DFT results

Formula; Space group; Method; Result; expt.
monoclinic Rb₂Sc₂NpTe₆ (rubidium scandium neptunium telluride); C2/m; r²SCAN+rVV10 shifted to the HSE06 gap; "refractive index at 589 nm (nearly perpendicular to the ab plane) 2.68; refractive index at 589 nm (at 29° from b) 3.05; refractive index at 589 nm (at 29° from a) 3.33"; -
Pb9As4S15; R3m; r²SCAN+rVV10 shifted to the HSE06 gap; "refractive index at 589 nm (across c) 3.50; refractive index at 589 nm (along c) 3.54"; -
Mo3Te4Se2; P-6m2; r²SCAN+rVV10 shifted to the HSE06 gap; "refractive index at 589 nm (across c) 5.34; refractive index at 589 nm (along c) 3.82"; -
monoclinic NbSBr₃; C2/c; r²SCAN+rVV10 shifted to the HSE06 gap; "refractive index at 589 nm (along b) 2.41; refractive index at 589 nm (at 38° from a) 2.59; refractive index at 589 nm (at 29° from c) 3.01"; -
triclinic K₂CoCr₄O₁₄·2H₂O; P1̄; r²SCAN+U shifted to the HSE06 gap; "refractive index at 589 nm (at 31° from a) 2.01; refractive index at 589 nm (at 28° from b) 2.14; refractive index at 589 nm (at 36° from c) 2.18"; -
tetragonal Cs₂TaI₅Cl; I4mm; r²SCAN+rVV10 shifted to the HSE06 gap; "refractive index at 589 nm (across c) 2.23; refractive index at 589 nm (along c) 2.28"; -
monoclinic Cd₃Ga₂Te₆ (cadmium gallium telluride); C2; r²SCAN+rVV10 shifted to the HSE06 gap; "refractive index at 589 nm (at 8° from a) 3.25; refractive index at 589 nm (along b) 3.29; refractive index at 589 nm (nearly perpendicular to the ab plane) 3.30"; -
triclinic Rb₂NpPuBr₈ (rubidium neptunium plutonium bromide); P1̄; r²SCAN+rVV10 shifted to the HSE06 gap; "refractive index at 589 nm (at 21° from a) 1.72; refractive index at 589 nm (at 36° from b) 1.79; refractive index at 589 nm (at 11° from c) 1.83"; -
rhombohedral Sr₃Ce₃NpN₈ (strontium cerium neptunium nitride); R3̄m; r²SCAN shifted to the HSE06 gap; "refractive index at 589 nm (across c) 2.88; refractive index at 589 nm (along c) 2.47"; -
rhombohedral Te (tellurium); R3̄; r²SCAN+rVV10 shifted to the HSE06 gap; "refractive index at 589 nm (across c) 5.18; refractive index at 589 nm (along c) 4.17"; "Te (P3221): refractive index 6.31 (single crystal, at 4000 nm, along c); Te (trigonal, P3121): refractive index 4.792 (at 10600 nm, in the basal plane)"
rhombohedral RaPdCl₆ (radium palladium chloride); R3̄m; r²SCAN+rVV10 shifted to the HSE06 gap; "refractive index at 589 nm (across c) 2.66; refractive index at 589 nm (along c) 2.94"; -
C40H28N2NiO6; P-1; r²SCAN+rVV10 shifted to the HSE06 gap; "refractive index at 589 nm (at 34° from a) 1.70; refractive index at 589 nm (at 33° from c) 2.09; refractive index at 589 nm (at 18° from b) 2.75"; -
monoclinic BiFe₂GaO₆ (bismuth iron gallium oxide); C2/c; r²SCAN+U shifted to the HSE06 gap; "refractive index at 589 nm (nearly perpendicular to the bc plane) 2.15; refractive index at 589 nm (along b) 2.20; refractive index at 589 nm (at 6° from c) 2.28"; -
GaZrF5; C2/c; r²SCAN shifted to the HSE06 gap; "refractive index at 589 nm (at 3° from c) 1.62; refractive index at 589 nm (along b) 1.63; refractive index at 589 nm (nearly perpendicular to the bc plane) 1.66"; -
ZnF2·4H2O; Pca21; r²SCAN+rVV10 shifted to the HSE06 gap; "refractive index at 589 nm (along a) 1.47; refractive index at 589 nm (along b) 1.45; refractive index at 589 nm (along c) 1.46"; ZnF2(H2O)4 (phase not stated): refractive index 1.46 (at 589 nm, least principal value), refractive index 1.47 (at 589 nm, greatest principal value)
rhombohedral Cs₂LiV₃F₁₂ (cesium lithium vanadium fluoride); R3̄; r²SCAN+U shifted to the HSE06 gap; "refractive index at 589 nm (across c) 1.53; refractive index at 589 nm (along c) 1.57"; -
monoclinic K₂PaSb₂Se₆; C2/m; r²SCAN+rVV10 shifted to the HSE06 gap; "refractive index at 589 nm (perpendicular to the ab plane) 2.51; refractive index at 589 nm (at 29° from a) 3.00; refractive index at 589 nm (at 29° from b) 3.01"; -
hexagonal Tl₃PO₄ (thallium(I) phosphate); P6₃; r²SCAN shifted to the HSE06 gap; "refractive index at 589 nm (across c) 2.15; refractive index at 589 nm (along c) 2.21"; -
tetragonal CuAt; I4/m; r²SCAN+rVV10 shifted to the HSE06 gap; "refractive index at 589 nm (across c) 2.83; refractive index at 589 nm (along c) 2.65"; -
monoclinic AgCuP₂S₆; C2/c; r²SCAN shifted to the HSE06 gap; "refractive index at 589 nm (nearly perpendicular to the ab plane) 2.80; refractive index at 589 nm (along b) 2.88; refractive index at 589 nm (at 4° from a) 2.91"; -
triclinic C₈H₁₈MnN₁₆O₆; P1̄; r²SCAN+rVV10 shifted to the HSE06 gap; "refractive index at 589 nm (nearly perpendicular to the ac plane) 1.48; refractive index at 589 nm (at 30° from a) 1.73; refractive index at 589 nm (at 31° from c) 2.02"; -
tetragonal AgAlSnSe₄ (silver aluminum tin selenide); I4̄; r²SCAN+rVV10 shifted to the HSE06 gap; "refractive index at 589 nm (across c) 3.11; refractive index at 589 nm (along c) 2.97"; -
monoclinic Sn₄SiTe₆; Cc; r²SCAN+rVV10 shifted to the HSE06 gap; "refractive index at 589 nm (along a) 3.73; refractive index at 589 nm (perpendicular to the ab plane) 4.14; refractive index at 589 nm (along b) 4.09"; -
monoclinic Ca₂GaTaO₆ (calcium gallium tantalum oxide); P2₁/c; r²SCAN shifted to the HSE06 gap; "refractive index at 589 nm (at 10° from c) 2.02; refractive index at 589 nm (along b) 2.03; refractive index at 589 nm (nearly perpendicular to the bc plane) 2.03"; -